* K2AgNbS4 [Fddd]: r2SCAN+rVV10 (remark: has imaginary modes) largest imaginary phonon frequency -22 cm⁻¹, maximum phonon frequency 453 cm⁻¹
* Pr3Lu3CrSbTe (10-10) surface [P-62m]: r2SCAN electron work function 3.0 eV
* CaMg2N2 (calcium magnesium nitride) [P-3m1], N-site S (S_N): r2SCAN with HSE06 band edges (remark: further charges may be stable) charge-state transition level (+/0) referenced to the VBM 3.24 eV, charge-state transition level (+/0) under the CBM 0.02 eV
* alpha-MgCl2 [R-3m], +5.4% shear strain between [1-100] and [11-20]: HSE06+BSE E_b^exc of the direct-exciton ground state 0.648 eV, optical gap (lowest bright exciton) 6.347 eV, RI at 589 nm (incl. excitons) 1.828; vs experiment: unstrained MgCl2 (R-3m): refractive index = 1.675 (at 589 nm)
* Tl2SbF5 [Cmcm]: r2SCAN+rVV10 V/N 18 Å^3/atom
* Pb5Zr4TiO15 (PZT 80/20) [Cm], vacancy on the Ti sublattice (V_Ti): r2SCAN with HSE06 band edges (remark: further charges may be stable) charge-state transition level (+/0) referenced to the VBM 0.62 eV, charge-state transition level (+/0) under the CBM 3.38 eV, charge-state transition level (0/4-) referenced to the VBM 1.00 eV, charge-state transition level (0/4-) under the CBM 2.99 eV
* CuBe2GaTe4 [I-42m]: Boltzmann equation in r2SCAN ratio of coherence conductivity κ_c to total lattice thermal conductivity κ_L at room temperature (BTE with the r2SCAN functional) 0.40 %, lattice thermal conductivity anisotropy ratio κ_max/κ_min at room temperature (BTE, r2SCAN) 1.20, r2SCAN phonon thermal conductivity κ_ph in the direction of poorest heat conduction at room temperature 17.5 W/m·K, mean phonon Γ/ω at room temperature (r2SCAN BTE) 0.69 %, mean κ_lat at room temperature obtained by solving the phonon Boltzmann equation with r2SCAN force constants 19.81 W/m·K
* Be3P2 (beryllium phosphide) [I-42d]: r2SCAN heat of formation -0.3 eV per atom
* moganite (SiO2) [C2/c], +1.5% uniaxial strain along [100]: DD-r2SCANH theoretical energy band gap 10.3 eV; vs experiment: unstrained SiO2 (phase not stated): band gap = 9.0 eV (indirect)
* Si3Ge2Sn [I-4m2], -3.6% [001] uniaxial strain: GFN1-xTB (tight binding) lowest optical phonon frequency at Γ (imaginary shown as negative) 47.51 cm⁻¹
* Th4Sb3N4 [Amm2]: r2SCAN wavelength at the reflectance minimum 440 nm, dip reflectance 34 %
* Hf4GaC2Sb [P-6m2]: r2SCAN perceptual lightness L* 77, a* 2, CIE b* 7, C* 7
* K4TlI5 [I4/mmm]: r2SCAN+rVV10 K–I nearest-neighbor distance 3.48 Å, Tl–I nearest-neighbor distance 3.50 Å
* Pnma Ru2Si (010)/Fm-3m Cu (100) stack, fit 3: r2SCAN+rVV10 ideal work of separation (W_sep) 3.61 J/m^2, shortest film–substrate distance 2.28 Å, contact potential V_c 0.255 eV
* Li2W2O7 (lithium ditungstate) [P-1]: r2SCAN+U theoretical E_g^dir 4.25 eV; vs experiment: band gap = 4.03 eV (powder, UV-Vis diffuse reflectance)
* RbCl2F [P4/mmm]: PET-MAD-S 1.6 (machine-learned potential) elastic stiffness coefficient c44 0.62 GPa, Poisson's ratio ν_H in the Hill approximation 0.369